Calculated properties

Calculations on rhombohedral chromium tribromide with LDA yield a m<sub>spin</sub>(Cr) of 2.68 μ_B. Experiment gives it an ordered moment of 2.74 μB (rhombohedral layered, for Cr, 6 K, neutron powder diffraction).
With vdW-DF-cx, we obtain for Cr (chromium) in Im-3m a m<sub>spin</sub>(Cr) of 0.70 μ_B. Measurements on it find an ordered moment of 0.4 μB (for Cr, neutron diffraction).
Calculations on spinel mercury chromium selenide with r2SCANh yield a m<sub>spin</sub>(Cr) of 3.00 μ_B. In experiments on it, the ordered moment is 3 μB (for Cr, 2 K, saturation magnetization per Cr ion).